Calculated properties

We ran r²SCAN+rVV10 on Ag2CdI2Br2 (Pmn21, No. 31) and found that its average QTAIM charge of Ag is 0.40 e, its average QTAIM charge of Cd is 0.92 e, its average QTAIM charge of I is -0.35 e and its average QTAIM charge of Br is -0.51 e.
We ran r²SCAN+U on Ca3LuTi4O12 (Pm, No. 6) and found that its partial DOS of Ca 3d states at EF per eV and Ca atom is 0.015, its partial DOS of Lu 5d states at EF per eV and Lu atom is 0.018, its partial DOS of Lu 4f states at EF per eV and Lu atom is 0.001, its partial DOS of Ti 3d states at EF per eV and Ti atom is 0.72 and its partial DOS of O 2p states at EF per eV and O atom is 0.023.
We ran MACE-MPA-0 (machine-learned potential) on Ba3PbO4 (Cmmm, No. 65) and found that its Hill shear modulus is 34.72 GPa, its Young's modulus (Voigt–Reuss–Hill average) is 89.60 GPa, its VRH Poisson's ratio is 0.290, its longitudinal sound velocity vl (polycrystalline) is 4.170 km s⁻¹, its aggregate shear-wave velocity VS is 2.267 km s⁻¹ and its θD from elastic constants is 273.0 K.
Experiment gives KFeO2 (Pbca) a formation enthalpy of -691 kJ/mol (298 K, thermochemical tables). We ran r²SCAN+U on KFeO2 (Pnnm) and found that its formation energy is -1.69 eV per atom.
We ran r²SCAN+rVV10 on FrHg5Cl11 (C2/m, No. 12) and found that its average QTAIM charge of Fr is 0.88 e, its average QTAIM charge of Hg is 0.90 e and its average QTAIM charge of Cl is -0.49 e.
When RhAu2Sn4 (C2/m, No. 12) is calculated with r2SCAN, the ρλ along the worst axis is 22.3 ×10⁻¹⁶ Ω m².
When glassy yttrium silicon oxide (Y0.59Si0.41O1.705) is calculated with r²SCAN+rVV10 (remark: a learned potential made the glass), the minimum thermal conductivity κ_min at 300 K from the Cahill model is 1.0 W m-1 K-1, the Cahill–Pohl κ_min(T → ∞) is 1.2 W m-1 K-1, the longitudinal wave velocity is 5.82 km s⁻¹ and the transverse sound speed cT is 3.09 km s⁻¹.
When n-type conduction in paralaurionite (Pb(OH)Cl) is calculated with HSE06 + spin-orbit coupling, the Seebeck coefficient α for a doping density of 1e+18/cm³ at 300 K is -473 μV/K, the Seebeck coefficient α for a doping density of 1e+19/cm³ at 300 K is -278 μV/K, the Seebeck coefficient α for a doping density of 1e+20/cm³ at 300 K is -108 μV/K and the Seebeck coefficient α for a doping density of 1e+21/cm³ at 300 K is -18 μV/K.
When GdH2Cl (R-3m, No. 166) is calculated with r²SCAN+rVV10, the E_exf is 14.2 meV/Å^2, the exfoliation energy per atom is 21 meV/atom, the single-layer ionisation potential is 5.80 eV and the monolayer electron affinity is 3.94 eV.
We ran r2SCAN on Ni4Al5S (I4/mmm, No. 139) and found that its formation energy is -0.64 eV per atom.
When Ba3Pt2 (R-3m, No. 166) is calculated with r²SCAN+rVV10, the reflectance trough wavelength is 600 nm and the reflectance at the dip minimum is 22 %.
We ran r²SCAN+U on Fe2P2O7 (C2/m, No. 12) and found that its Curie–Weiss temperature is -8.9 K.
We ran r2SCAN on BaTiPdAs2 (I-4m2) and found that its atomic volume is 23.1 A^3/atom.
When indium on the gallium site (In_{Ga}) in InGaS3 (Cmc21, No. 36) is calculated with HSE06, the E(2+/0) - E_VBM is 0.17 eV and the E_CBM - E(2+/0) is 2.61 eV.
We ran r2SCAN on Ag6Zn2In (C2/c) and found that its ħω_p is 7.10 eV, its rms band velocity at the Fermi level is 11.8 ×10⁵ m/s, its product of electrical resistivity ρ and carrier mean free path λ is 12.0 ×10⁻¹⁶ Ω m², its minimum plasma frequency is 6.86 eV, its Drude plasma energy (maximum over directions) is 7.54 eV and its ρλ product along the best axis is 10.7 ×10⁻¹⁶ Ω m².
We ran r²SCAN+rVV10 on TlAgUTe3 (Cmcm) and found that its Tl-site Vzz is -2.60 ×10²¹ V/m², its Tl quadrupolar asymmetry parameter ηQ is 0.71, its Ag-site Vzz is -2.09 ×10²¹ V/m² and its Ag quadrupolar asymmetry parameter ηQ is 0.22.